Simulation summary

Crystal; Symmetry; Case; measured; Functional; Remark; Result
La₄N₂Se₃; C2/m; -; -; r²SCAN+rVV10; -; "elastic stiffness C44 27.6 GPa; elastic stiffness C55 16.2 GPa; elastic stiffness C66 37.8 GPa; elastic stiffness C15 13.5 GPa; elastic stiffness C25 14.9 GPa; elastic stiffness C35 17.8 GPa"
RbAuCl4; C2/c; -; optical gap = 2.37 eV (layered ABX4 type, monoclinic, powder absorption spectroscopy); PBE0; -; calculated electronic band gap 4.11 eV
Nb6Mo2Ga; P-3m1; -; -; r2SCAN meta-GGA; -; "Nb 4d projected DOS at the Fermi level (states/eV per Nb atom) 0.59; Mo 4d projected DOS at the Fermi level (states/eV per Mo atom) 0.35; Ga 4s projected DOS at the Fermi level (states/eV per Ga atom) 0.060; Ga 4p projected DOS at the Fermi level (states/eV per Ga atom) 0.28"
Fe₂P₂O₇; P2₁/c; -; -; r²SCAN+U; -; "G 53 GPa; Young's modulus E 136 GPa"
Ba₂Ni₂Ga; R-3m; -; -; r²SCAN+rVV10; metallic, and in good metals electrons carry most of the heat; "Pugh's ratio B/G 2.93; compressional wave velocity 2.75 km s⁻¹; shear wave velocity 1.33 km s⁻¹; mean sound velocity vm 1.50 km s⁻¹; Debye characteristic temperature 147 K; minimal lattice thermal conductivity (k_min) 0.33 W/(m·K)"
Sr₆In₂N; Fm-3m; -; -; r2SCAN meta-GGA; -; "CIELAB lightness 70; color coordinate a* 5; b* 3; chroma in the CIE L*a*b* colour space 5"
chalcopyrite CdSiAs₂; -; biaxially strained by +2% in the (100) plane, cell otherwise fixed; unstrained CdSiAs2 (I-42d): band gap = 1.55 eV; HSE06 hybrid DFT; -; "calculated lowest direct band-gap energy E_dir 1.145 eV; strain energy 8.693 meV atom⁻¹; average in-plane normal stress (+ tensile, − compressive) 2.780 GPa"
Sc2In2Y3N7; R3m; -; -; PET-OMat-S (machine-learned potential); without LO-TO splitting; highest Γ-point phonon frequency 576 cm⁻¹